Calculated properties

When K5O2Cl (I4/mcm) is calculated with HSE06, the theoretical energy band gap is 2.3 eV.

In the lab, EuKPSe4 (P21/m) shows an optical gap of 1.88 eV (at an unstated temperature). We ran HSE06 on EuKPSe4 (P2_1/m) and found that its theoretical energy band gap is 1.6 eV.

When the (010) surface plane of FeTlBr3 (Pnma) (d_slab = 7.6 Å) is calculated with GGA-PBEsol, the theoretical energy band gap is 0.3 eV.

When HgLaTlBr6 (P312) (1 GPa) is calculated with HSEsol, the theoretical energy band gap is 2.7 eV.

When Zn5OS4 (I-4) is calculated with HSE06, the theoretical energy band gap is 2.9 eV.

When Ti2Ca2SrO7 (I4/mmm) is calculated with HSE06, the theoretical energy band gap is 3.4 eV.

We ran BEEF-vdW on W2TiCr2N5 (P3m1) (P3m1-type order, 10% pairs of dissimilar atoms) and found that its theoretical energy band gap is 0.0 eV.

When Ba6As2PTe (P2_1/c) is calculated with HSE06, the theoretical energy band gap is 0.0 eV.